Calculated properties

Compound; Space group; System; Method; Remark; Result; measured
Pd4AuIn3; P4/mmm; -; r²SCAN; -; calculated band-gap energy (incl. SOC) 0.00 eV; -
Nb2VPt; P42/mmc; -; r²SCAN; -; calculated band-gap energy (incl. SOC) 0.00 eV; -
Ir3AuZn4; I4/mmm; -; r²SCAN; -; calculated band-gap energy (incl. SOC) 0.00 eV; -
Zr2Ta2Rh; I4/mmm; -; r²SCAN; -; calculated band-gap energy (incl. SOC) 0.00 eV; -
B8 beryllium telluride; -; -; HSE; -; calculated band-gap energy (incl. SOC) 0.00 eV; BeTe (F-43m): band gap = 2.8 eV (indirect)
HfZr14Ta; Amm2; -; r²SCAN; -; calculated band-gap energy (incl. SOC) 0.00 eV; -
HgH4Se; P-1; -; HSE; -; calculated band-gap energy (incl. SOC) 0.00 eV; -
InGa14Bi; Amm2; -; r²SCAN; -; calculated band-gap energy (incl. SOC) 0.00 eV; -
CaEu2SbO6; P2_1/c; -; r²SCAN; -; calculated band-gap energy (incl. SOC) 0.00 eV; -
CaBi7V8O32; P1; -; HSE; -; calculated band-gap energy (incl. SOC) 0.98 eV; -
Li3NdBi2; P-3m1; -; r²SCAN; 4f levels left out; calculated band-gap energy (incl. SOC) 0.00 eV; -
CaCu5-type YbNi5; -; -; r²SCAN; -; calculated band-gap energy (incl. SOC) 0.00 eV; -
Ba2YNbO6; Pn-3; -; HSE; -; calculated band-gap energy (incl. SOC) 4.47 eV; Ba2YNbO6 (Fm-3m): band gap = 3.8 eV (powder, diffuse reflectance)
Ti2WRh9; P4/mmm; -; r²SCAN; -; calculated band-gap energy (incl. SOC) 0.00 eV; -
SnSiP3; Pnma; -; HSE; -; calculated band-gap energy (incl. SOC) 0.00 eV; -
Te0.75Se0.25O3; R-3c; disordered solid solution; HSE; -; "calculated band-gap energy (incl. SOC) 2.54 eV; calculated band gap bowing parameter 1.26 eV"; -
TaS5; P2_1/m; -; HSE; -; calculated band-gap energy (incl. SOC) 0.00 eV; -
Yb3Cu6Sn5; Immm; -; r²SCAN; -; calculated band-gap energy (incl. SOC) 0.00 eV; -
AgIn0.25Ga0.75Se2; I-42d; disordered solid solution; HSE; -; "calculated band-gap energy (incl. SOC) 1.25 eV; calculated band gap bowing parameter 0.12 eV"; -
Sr2ScPt4Si3; P-4m2; -; r²SCAN; -; calculated band-gap energy (incl. SOC) 0.00 eV; -
K3TlZn2Si2Te8; P222; -; HSE; -; "calculated band-gap energy (incl. SOC) 1.77 eV; density ρ 4.93 g/cm^3; energy above the convex hull of competing phases 10 meV per atom"; -
SrPtSnGe2; I4mm; -; r²SCAN; -; calculated band-gap energy (incl. SOC) 0.00 eV; -
Hf15SiO32; P1; -; HSE; -; calculated band-gap energy (incl. SOC) 5.80 eV; -
InS (indium(II) sulfide); P6_3/mmc; gap: HSE06, wavelength: 589, thickness: 500; HSE06 (with r2SCAN's spin-orbit coupling added); -; "calculated band-gap energy (incl. SOC) 1.70 eV; calculated Eg^dir − Eg (with SOC) 0.00 eV"; InS (Pnnm): band gap = 1.9 eV (single crystal, 300 K, optical measurements)
HgSn2Bi2; C2/m; -; r2SCAN+rVV10; -; calculated band-gap energy (incl. SOC) 0.00 eV; -
Mn2Co2NiIrAl2; P-4m2; -; r²SCAN; -; calculated band-gap energy (incl. SOC) 0.00 eV; -
La12Co5Ir; C2/m; -; r2SCAN+rVV10; -; calculated band-gap energy (incl. SOC) 0.00 eV; -
CaYAu6; C2/m; -; r²SCAN; -; calculated band-gap energy (incl. SOC) 0.00 eV; -
Ba2AgAtO6; R-3; -; HSE; -; calculated band-gap energy (incl. SOC) 0.00 eV; -
YInO3; Ia-3; disordered solid solution; HSE; -; calculated band-gap energy (incl. SOC) 3.82 eV; undoped YInO3 (P63cm): band gap = 3.8 eV (powder, diffuse reflectance edge)
Sr2Rh2Sn; Fdd2; -; r²SCAN; -; calculated band-gap energy (incl. SOC) 0.00 eV; -
Y3AuS; Pnma; -; r2SCAN+rVV10; -; calculated band-gap energy (incl. SOC) 0.00 eV; -